Formula; Space group; Case; Method; Remark; Result; expt.
Al6Zn3La2; P-62m; -; r2SCAN; -; "product of λ and the phonons' mean square energy in r2SCAN, with any correction for spin-orbit coupling 138 meV²; logarithmic mean energy of the phonons that couple in r2SCAN, with any correction for spin-orbit coupling 18.8 meV"; -
Bi4La5Se; Immm; -; r2SCAN+rVV10; -; bulk modulus 56 GPa; -
(001)-oriented Cr2YSi2 surface; I4/mmm; top layer Y, then Si; r2SCAN; -; work function 2.81 eV; -
HfNiIrIn; F-43m; -; r2SCAN; -; "mean Bader charge (Hf) 1.70 e; mean Bader charge (Ni) -0.40 e; mean Bader charge (Ir) -1.77 e; mean Bader charge (In) 0.46 e"; -
delta-Pd2Al3; P-3m1; Pd 3d5/2 core level; HSE06; -; binding energy from the Fermi level 335.25 eV; -
Pm-3m SrTiO3(110) on F-43m SiC(110); -; -; r2SCAN+rVV10 with HSE06 band edges; -; "valence offset (film less substrate) -2.21 eV; conduction offset (film less substrate) -1.10 eV"; -
Mg4P6N12S; I-43m; O on N's site, in the growth that favours it most; r2SCAN with HSE06 band edges; -; "formation energy with Fermi level at valence band top (charge +1) -1.80 eV; formation energy with Fermi level at valence band top (charge 0) 2.73 eV; formation energy with Fermi level at valence band top (charge -1) 6.34 eV"; -
KDyS2; R-3m; -; r2SCAN+rVV10; -; "rms displacement at 298 K (K, c) 0.107 Å; rms displacement at 298 K (K, perpendicular to c) 0.122 Å; rms displacement at 298 K (Dy, c) 0.092 Å; rms displacement at 298 K (Dy, perpendicular to c) 0.080 Å; rms displacement at 298 K (S, c) 0.091 Å; rms displacement at 298 K (S, perpendicular to c) 0.088 Å"; -
C7H5Br2NO2; P-1; -; rVV10; -; volume 12.0 Å³ per atom; volume = 12.35 Å³/atom (293 K, diffraction)
Sr3OS2; P-3m1; -; LDA; without LO-TO splitting; top optical phonon 340 cm⁻¹; -
Ni4EuB; P6/mmm; -; r2SCAN; -; "shear modulus 70.3 GPa; Young's modulus 182 GPa; Poisson ratio 0.30; density 8.79 g/cm³; hydrostatic bulk modulus 150 GPa; universal anisotropy index 0.04"; -
PdSn; Pnma; -; r2SCAN; -; resistivity times mean free path along worst axis 22.0 ×10⁻¹⁶ Ω m²; -
MnCaSi2O6; R-3; -; PBEsol+SOC; -; net moment 0.50 μB per atom; -
Ca3ZnO; Pm-3m; -1% biaxial strain in the (110) plane; MACE-MPA-0 (machine-learned potential); -; volume 22.5 Å³ per atom; -
Tl5NaI6; C2/m; -; r2SCAN+rVV10; -; volume 40.4 Å³ per atom; -
RhFe4Hf; F-43m; -; r2SCAN; -; "electrons per atom (filled shells, Hf 5d) 3.2; band centre from the Fermi level (filled shells, Hf 5d) -2.67 eV; electrons per atom (filled shells, Fe 3d) 6.7; band centre from the Fermi level (filled shells, Fe 3d) -2.65 eV; electrons per atom (filled shells, Rh 4d) 8.3; band centre from the Fermi level (filled shells, Rh 4d) -2.78 eV"; -
Al2Cu2TeSe3; C2; -; r2SCAN; -; refractive indices for light polarised (along b) 2.724; -
Ti4Zn2N; Fd-3m; -; r2SCAN; -; states at the Fermi level 0.69 per eV per atom; -
Cs3ZnI5; Pnma; -; r2SCAN+rVV10; -; calculated band gap 3.69 eV; optical gap = 4.33 eV (zero-dimensional halide with isolated ZnI4 tetrahedra, diffuse reflectance)
tetragonal InAgSe2; -; (110) biaxial strain, ε = +0.5%; HSE06; without LO-TO splitting; top optical phonon 207 cm⁻¹; unstrained InAgSe2 (I-42d): highest zone-centre phonon = 219 cm⁻¹ (single crystal, polarised far-infrared reflectivity at room temperature)
KRbSiSeS2; C2/m; -; r2SCAN+rVV10; -; "hole mass (at 3° from the normal to the ab plane) 1.4 m_e; hole mass (along b) 1.5 m_e; hole mass (at 3° from a) 4.0 m_e"; -
PdRb2I2Cl4; I4/mmm; -; r2SCAN+rVV10; -; "energy above hull 4 meV/atom; cohesive energy 2.88 eV/atom; density 4.08 g/cm³; formation energy with spin-orbit coupling -1.300 eV/atom"; -
ZnCdSe2; P-4m2; Ni_Zn; r2SCAN+rVV10 with HSE06 band edges; -; "transition level above valence band (+1/0) 0.18 eV; transition level below conduction band (+1/0) 1.66 eV; transition level above valence band (0/-1) 1.76 eV; transition level below conduction band (0/-1) 0.08 eV"; -
GaIr; C2/m; -; r2SCAN; -; "unscreened plasma energy of free electrons 4.90 eV; least unscreened plasma energy over polarisations 3.81 eV; lowest plasmon 20.46 eV; sunlight absorbed by an opaque piece 46 %; daylight through a 10 nm film 23 %; width of hyperbolic range 0.00 eV"; -
SnGeS2; Pmc21; -; r2SCAN+rVV10; -; isochoric specific heat at 298 K 0.366 J/(g K); -
RhBaO2; Cmcm; -; r2SCAN+D3(BJ); -; volume 16.6 Å³ per atom; -
AlYBa2O5; P21/c; -; r2SCAN; -; "rms displacement at 298 K (Ba, a) 0.085 Å; rms displacement at 298 K (Ba, b) 0.099 Å; rms displacement at 298 K (Ba, c) 0.093 Å; rms displacement at 298 K (Y, a) 0.081 Å; rms displacement at 298 K (Y, b) 0.062 Å; rms displacement at 298 K (Y, c) 0.069 Å"; -
tetragonal perovskite TiBaO3; -; uniaxial [110] strain of +2.4%, laterally clamped; PBEsol; doubtful; longest distance from Ti to its first shell of neighbours 2.193 Å; -
Pt2VSSe5; Cm; two-dimensional crystal, 1 layer thick; r2SCAN+D3(BJ); -; cleavage energy 0.42 J/m²; -
ZnCoMn2; P4mm; -; r2SCAN; -; "mean Bader charge (Mn) 0.28 e; mean Bader charge (Co) -0.35 e; mean Bader charge (Zn) -0.20 e"; -
MnOHCl; Pnma; -; r2SCAN+U+rVV10; -; "quadrupole coupling size (O) 6.80 MHz; highest NQR line (O) 2.03 MHz; field gradient Vzz (H) 4.23 ×10²¹ V/m²; field gradient's asymmetry (H) 0.00; quadrupole coupling size (H) 0.293 MHz; highest NQR line (H) 0.220 MHz"; -
FeCoSe2; P-4m2; -; r2SCAN+rVV10 shifted to the HSE06 gap; -; "refractive index at 589 nm (across c) 4.87; refractive index at 589 nm (along c) 3.41"; -